Computed values

Q: What does r²SCAN and r²SCAN+rVV10 give for BaF₁₂P₂ (space group P4̄m2)?
A: The electronic contribution to the dielectric constant is 1.83, the ionic dielectric constant ε_ion is 2.07, the real part of the refractive index is 1.35, the linear birefringence is 0.004, the normal-incidence reflectivity from ε∞ is 0.023 and the high-frequency polarizability α∞ is 11.5 Å³ per formula unit.

Q: What does hybrid DFT (HSE06) give for half-Heusler TiCoAs (space group F-43m)?
A: The electronic contribution to the dielectric constant is 16.3, the real part of the refractive index is 4.03, the linear birefringence is 0.000, the normal-incidence reflectivity from ε∞ is 0.363 and the high-frequency polarizability α∞ is 8.60 Å³ per formula unit.

Task: estimate the r²SCAN and r²SCAN+rVV10 result for CuLaSrTe₃ (space group Cmcm).
Answer: electronic contribution to the dielectric constant 7.90, ionic dielectric constant ε_ion 7.41, real part of the refractive index 2.81, linear birefringence 0.166, normal-incidence reflectivity from ε∞ 0.226 and high-frequency polarizability α∞ 31.5 Å³ per formula unit

Task: estimate the hybrid DFT (HSE06) result for O₆Se₂Zr (space group P3̄m1).
Answer: electronic contribution to the dielectric constant 3.45, real part of the refractive index 1.86, linear birefringence 0.250, normal-incidence reflectivity from ε∞ 0.090 and high-frequency polarizability α∞ 15.0 Å³ per formula unit

Measurements on CeO2 (Fm-3m) find an electronic permittivity of 5.31 (single crystal, transmissivity and reflectivity).
Q: What does DFT (r2SCAN) give for ceria (CeO₂) (space group Fm3̄m)?
A: The electronic contribution to the dielectric constant is 6.93.

As measured, FeKO8S2 (C2/m) has a refractive index of 1.698 (yavapaiite, at 589 nm, greatest principal value).
Task: estimate the r²SCAN+U and HSE06 result for FeKO₈S₂ (space group C2/m).
Answer: electronic contribution to the dielectric constant 2.72, ionic dielectric constant ε_ion 5.24, real part of the refractive index 1.65, linear birefringence 0.108, normal-incidence reflectivity from ε∞ 0.060 and high-frequency polarizability α∞ 14.4 Å³ per formula unit

Q: What does r²SCANh give for wolframite-type MgMoO₄?
A: The electronic contribution to the dielectric constant is 4.27, the min. optical phonon freq. (Γ point) is 111 cm-1 and the highest Γ-point phonon frequency including LO–TO splitting is 947 cm-1.

Task: estimate the hybrid DFT (HSE06) result for Ca₃O₆W (space group R3̄).
Answer: electronic contribution to the dielectric constant 3.51, real part of the refractive index 1.87, linear birefringence 0.036, normal-incidence reflectivity from ε∞ 0.092 and high-frequency polarizability α∞ 15.1 Å³ per formula unit

Q: What does r²SCAN and HSE06 give for Gd4Hf3O12 (space group P-1)?
A: The electronic contribution to the dielectric constant is 3.97, the ionic dielectric constant ε_ion is 13.6, the real part of the refractive index is 1.99, the linear birefringence is 0.038, the normal-incidence reflectivity from ε∞ is 0.110 and the high-frequency polarizability α∞ is 30.6 Å³ per formula unit.

Q: What does DFT (r2SCAN) give for F₆In₂MgZn (space group Fm3̄m)?
A: The electronic contribution to the dielectric constant is 3.66, the real part of the refractive index is 1.91, the linear birefringence is 0.000, the normal-incidence reflectivity from ε∞ is 0.098, the high-frequency polarizability α∞ is 15.4 Å³ per formula unit and the highest polar LO phonon frequency is 449 cm-1.

Q: What does DFT (r2SCAN) give for GeMgO₁₂S₃ (space group R3c)?
A: The electronic contribution to the dielectric constant is 2.51, the ionic dielectric constant ε_ion is 3.78, the real part of the refractive index is 1.58, the linear birefringence is 0.007, the normal-incidence reflectivity from ε∞ is 0.051 and the high-frequency polarizability α∞ is 17.3 Å³ per formula unit.

Task: estimate the DFT (r2SCAN) result for Cs₂F₆GaLi (space group P3̄m1).
Answer: electronic contribution to the dielectric constant 2.18, ionic dielectric constant ε_ion 5.44, real part of the refractive index 1.48, linear birefringence 0.006, normal-incidence reflectivity from ε∞ 0.037 and high-frequency polarizability α∞ 11.4 Å³ per formula unit

Q: What does DFT (r2SCAN) give for Ag2MgGeS4 (space group I-4)?
A: The electronic contribution to the dielectric constant is 5.72, the ionic dielectric constant ε_ion is 2.45, the real part of the refractive index is 2.39, the linear birefringence is 0.057, the normal-incidence reflectivity from ε∞ is 0.168 and the high-frequency polarizability α∞ is 26.1 Å³ per formula unit.

Task: estimate the hybrid DFT (HSE06) result for HfP2O7 (space group Pa-3).
Answer: electronic contribution to the dielectric constant 2.56, real part of the refractive index 1.60, linear birefringence 0.000, normal-incidence reflectivity from ε∞ 0.053 and high-frequency polarizability α∞ 12.2 Å³ per formula unit

Task: estimate the hybrid DFT (HSE06) result for GaPSe₄ (space group P2₁/c).
Answer: electronic contribution to the dielectric constant 5.80, real part of the refractive index 2.41, linear birefringence 0.227, normal-incidence reflectivity from ε∞ 0.171 and high-frequency polarizability α∞ 23.3 Å³ per formula unit

Measurements on AgAlSe2 (chalcopyrite, I-42d) find a refractive index of 2.47.
Q: What does r²SCAN and r²SCAN+rVV10 give for AgAlSe₂ (space group P4̄m2)?
A: The electronic contribution to the dielectric constant is 6.13, the ionic dielectric constant ε_ion is 2.14, the real part of the refractive index is 2.48, the linear birefringence is 0.110, the normal-incidence reflectivity from ε∞ is 0.180 and the high-frequency polarizability α∞ is 14.6 Å³ per formula unit.